Computed values

Task: estimate the PET-OMat-S+D3(BJ) (machine-learned potential) result for a 2D slab of Al1 Ga1 In2 Se6 (Cm) (2-layer stack).
Answer: cleaving energy 0.3 J m-2

Q: What does r²SCAN give for AuCu3-type MgPd$_3$?
A: The total magnetic moment per atom is 0.0 μ_B/atom.

Q: What does r²SCAN+rVV10 give for Al1 F6 Li3 (Fm$\bar{3}$m) (remark: without LO-TO splitting)?
A: The maximum zone-center phonon frequency (no LO-TO splitting) is 659 cm^-1.

Q: What does SevenNet-0 (machine-learned potential) give for rock-salt HfN (Fm-3m) (at 3 GPa)?
A: The atomic volume is 12 Å³ per atom.
As measured, HfN (Fm-3m) at ambient pressure has a volume of 11.53 Å³/atom (diffraction).

Task: estimate the HSE06@PBE result for the (100) surface of TeSe (C2) (22.3 Å film).
Answer: computed VBM–CBM gap 0.7 eV
When bulk Se0.5Te0.5 (alloy, P3121) is measured, the optical gap is 0.75 eV (approximate, nominal composition, optical absorption).

Task: estimate the r²SCAN, from the Fermi surface result for CsRuPt3P2 (I4/mmm).
Answer: directionally averaged Drude plasma energy 3.02 eV

Q: What does r²SCAN give for Sn5 Sr1 (Immm)?
A: The E$_f$ is -0.2 eV per atom.

Task: estimate the r²SCAN with spin-orbit coupling result for Hf3 O8 Sn1 (P2).
Answer: fraction of the CBM spin texture along a single axis (r2SCAN) 89 %, spin splitting at the bottom of the conduction band with the r2SCAN meta-GGA 7 meV, VBM spin splitting (r2SCAN) 1 meV, CBM Rashba splitting parameter calculated with r²SCAN 0.14 eV Å and α$_R$ (VBM, r2SCAN) 0.04 eV Å